{"compound": "ordered InSb0.75P0.25", "space_group": "P-43m, cubic", "method": "HSE", "remark": "doubtful: it includes the strain energy of another functional's geometry", "alloy formation enthalpy from the F-43m parent compounds InP and InSb [meV/atom]": 35.94}
{"compound": "Mg(N3)2", "space_group": "Pnnm, orthorhombic", "method": "r²SCAN", "ρ_calc [g/cm^3]": 1.87, "energy above the lowest-energy combination of other phases [meV/atom]": 249, "cohesion energy [eV/atom]": 4.33}
{"compound": "1200 °C-annealed 4H-SiC grown in 10^−1 bar of hydrogen at 1800 °C (anion share 0.5) and doped to 10^17.5 Al atoms/cm³ and 10^20.7 Ge atoms/cm³", "method": "VASP (PBEsol with hybrid band edges)", "remark": "hydrogen from H2 or its compound with the anion, whichever gives it the lower chemical potential", "log10 of the hole concentration in cm⁻³": 15.94, "acceptor energy level [eV]": 0.354, "chemical-potential supersaturation [eV]": 0.362}
{"compound": "Ni2Pt6Al", "space_group": "P-31m, trigonal", "method": "GGA-PBE", "highest magnetic moment on any atom [μ_B]": 0.53, "saturation magnetisation μ_0M_s [T]": 0.00, "magnitude of the spin polarisation P at the Fermi energy [%]": 0.0, "energy gain of the FM state over the most stable alternative spin configuration [meV per magnetic atom]": -0.6}
{"compound": "Na2CdSn", "space_group": "P63/mmc", "method": "r2SCAN+rVV10", "remark": "only rough, in a semimetal", "intermediate-to-maximum principal plasma frequency ratio": 1}
{"compound": "β-AuSe", "method": "r2SCAN+rVV10", "exfoliation energy [meV/Å^2]": 26.4, "exfoliation energy excluding the vdW contribution [meV/Å^2]": 9.1}
{"compound": "cubic CdS", "space_group": "F-43m, cubic", "system": "+1.2% (001) biaxial strain", "method": "PET-OMAD-S (machine-learned potential)", "total energy per atom referenced to zero strain [meV/atom]": 0.953, "half-trace of the in-plane stress tensor (compression negative) [GPa]": 0.520}
{"compound": "Ti6AuSb", "space_group": "Pm-3, cubic", "method": "PBEsol with the coupling to phonons", "Sommerfeld constant γ [mJ/(mol K²)]": 18.67}
{"compound": "La2PTe", "space_group": "P4/mmm, tetragonal", "method": "PET-OMAD-S (machine-learned potential)", "transverse wave speed c_T in a polycrystalline solid [km/s]": 1.770, "Debye temperature from elastic constants [K]": 191.5}
{"compound": "Cu3BeScTe4", "space_group": "P-43m, cubic", "method": "r²SCAN", "ρ_calc [g/cm^3]": 5.86, "energy above the lowest-energy combination of other phases [meV/atom]": 101, "cohesion energy [eV/atom]": 3.62}
{"compound": "KAsF6", "space_group": "P3m1, trigonal", "method": "r2SCAN+rVV10", "E_f [eV/atom]": -2.66}
{"compound": "Ba3Au2O6", "space_group": "C2/m, monoclinic", "method": "r²SCAN", "E_f [eV/atom]": -1.72}
{"compound": "β-Mg3As2", "space_group": "P-3m1, trigonal", "method": "GGA-PBEsol", "mean atomic volume [Å^3/atom]": 21.0, "observed": "Mg3As2 (Pn-3m): volume = 22.70 Å³/atom (diffraction)"}
{"compound": "Pr2MgAu5Zn2", "space_group": "R-3m, rhombohedral", "method": "r²SCAN", "mean atomic volume [Å^3/atom]": 20.8}
{"compound": "BeTe", "space_group": "F-43m, cubic", "system": "pressure: 2 GPa", "method": "LDA", "theoretical E_gap [eV]": 1.66, "observed": "BeTe (zinc blende, F-43m) at ambient pressure: band gap = 2.8 eV (300 K, indirect, optical reflection)"}
{"compound": "2H-SiC", "space_group": "P63mc", "system": "+2.4% uniaxial strain along [0001]", "method": "PBE0@PBE", "theoretical minimum direct energy gap [eV]": 5.897, "observed": "unstrained SiC (cubic, F-43m): smallest direct gap = 6.0 eV (300 K)"}